r2SCAN+rVV10 run on orthorhombic AgPmBaTe₃ [Cmcm] (remark: 4f levels left out) finished: calculated minimum direct energy gap = 1.26 eV, bandgap calculated with spin–orbit coupling (SOC) = 0.73 eV, calculated direct band gap with SOC = 1.08 eV
DFT-HSE06 run on trigonal Pu₂ScK₃O₉ [P3̄m1] finished: calculated minimum direct energy gap = 2.40 eV
r2SCAN+rVV10 run on monoclinic YSbI₆ [C2] finished: calculated minimum direct energy gap = 2.70 eV, bandgap calculated with spin–orbit coupling (SOC) = 2.37 eV
r2SCAN+rVV10 run on GaGeI3 [Cmcm] finished: calculated minimum direct energy gap = 1.95 eV, bandgap calculated with spin–orbit coupling (SOC) = 1.70 eV
DFT-HSE06 run on triclinic C₇H₉AuN₄S₂ [P1̄] finished: calculated minimum direct energy gap = 3.78 eV, bandgap calculated with spin–orbit coupling (SOC) = 3.40 eV, calculated direct band gap with SOC = 3.55 eV
DFT-HSE06 run on tetragonal CuNa₃O₃ [P4₂/mnm] finished: calculated minimum direct energy gap = 2.78 eV, bandgap calculated with spin–orbit coupling (SOC) = 2.78 eV
DFT-HSE06 run on trigonal ZrRb₂As₂S₆ [P3̄] finished: calculated minimum direct energy gap = 2.53 eV, bandgap calculated with spin–orbit coupling (SOC) = 2.49 eV
DFT-HSE06 run on spinel Cr₂CoO₄ finished: calculated minimum direct energy gap = 3.91 eV; vs measured: band gap = 2.5 eV (single crystal, 10 K, optical conductivity onset from reflectivity)
DFT-HSE06 run on BaSrTbBiO6 [F-43m] (remark: 4f levels left out) finished: calculated minimum direct energy gap = 3.90 eV, bandgap calculated with spin–orbit coupling (SOC) = 3.91 eV
DFT-HSE06 run on cubic NiK₆Br₈ [Fm3̄m] finished: calculated minimum direct energy gap = 4.18 eV
DFT-HSE06 run on monoclinic Ti₃Sr₂O₈ [C2/m] finished: calculated minimum direct energy gap = 4.66 eV
LC-ωPBE run on BaMn2As2 [I4/mmm], on the r2SCAN structure finished: calculated minimum direct energy gap = 5.42 eV
DFT-HSE06 run on monoclinic Ir₃LaBa₄O₁₂ [C2/m] finished: calculated minimum direct energy gap = 1.35 eV
DFT-HSE06 run on triclinic AlPbCa₂F₉ [P1̄] finished: calculated minimum direct energy gap = 7.43 eV, bandgap calculated with spin–orbit coupling (SOC) = 6.74 eV, calculated direct band gap with SOC = 6.74 eV
DFT-HSE06 run on triclinic Cu(C₂SO₄F₃)₂·4H₂O [P1̄] finished: calculated minimum direct energy gap = 4.89 eV
DFT-HSE06 run on C4H6ClLiN2 [Pca21] finished: calculated minimum direct energy gap = 6.15 eV, bandgap calculated with spin–orbit coupling (SOC) = 6.15 eV
r2SCAN+rVV10 run on CdAlSbS [Pca21] finished: calculated minimum direct energy gap = 1.58 eV
DFT-HSE06 run on monoclinic C₁₆H₁₄S₄ [P2₁/c] finished: calculated minimum direct energy gap = 2.90 eV, bandgap calculated with spin–orbit coupling (SOC) = 2.86 eV
rev-vdW-DF2 run on trigonal BiSeI [P321] finished: calculated minimum direct energy gap = 1.13 eV; vs measured: BiSeI (Pnma): smallest direct gap = 1.39 eV (film, room-temperature photoluminescence peak)
DFT-HSE06 run on KCrCl2F [P4/mmm] finished: calculated minimum direct energy gap = 2.95 eV
DFT-HSE06 run on monoclinic CeSe₂S [P2₁/m] finished: calculated minimum direct energy gap = 1.57 eV, bandgap calculated with spin–orbit coupling (SOC) = 1.37 eV, calculated direct band gap with SOC = 1.42 eV
DFT-HSE06 run on triclinic C₁₃H₇ClN₂O₂ [P1̄] finished: calculated minimum direct energy gap = 3.46 eV, bandgap calculated with spin–orbit coupling (SOC) = 3.46 eV
DFT-r2SCAN run on Cs3Pb2MgF9 [P-3m1] finished: calculated minimum direct energy gap = 5.06 eV, bandgap calculated with spin–orbit coupling (SOC) = 3.74 eV
r2SCAN+rVV10 run on Cs2Ag2HgCl6 [R-3m] finished: calculated minimum direct energy gap = 1.35 eV, bandgap calculated with spin–orbit coupling (SOC) = 1.27 eV
DFT-HSE06 run on monoclinic FeKP₂O₇ [P2₁/c] finished: calculated minimum direct energy gap = 4.06 eV
DFT-r2SCAN run on monoclinic SnMoBa₂As₄ [Cm] finished: calculated minimum direct energy gap = 0.63 eV
DFT-r2SCAN run on monoclinic Sr₄NaF₁₀ [C2/m] finished: calculated minimum direct energy gap = 1.75 eV
DFT-HSE06 run on monoclinic UCdNa₄O₆ [C2/m] finished: calculated minimum direct energy gap = 3.82 eV, bandgap calculated with spin–orbit coupling (SOC) = 3.70 eV, calculated direct band gap with SOC = 3.70 eV
DFT-HSE06 run on cubic BiSr₃P [Pm3̄m] finished: calculated minimum direct energy gap = 0.39 eV, bandgap calculated with spin–orbit coupling (SOC) = 0.00 eV
DFT-r2SCAN run on monoclinic NbMgF₆ [C2/m] finished: calculated minimum direct energy gap = 0.81 eV
DFT-r2SCAN run on monoclinic Cd₅CaO₆ [C2/m] finished: calculated minimum direct energy gap = 0.90 eV
DFT-HSE06 run on monoclinic CrK₂F₈ [C2/m] finished: calculated minimum direct energy gap = 2.28 eV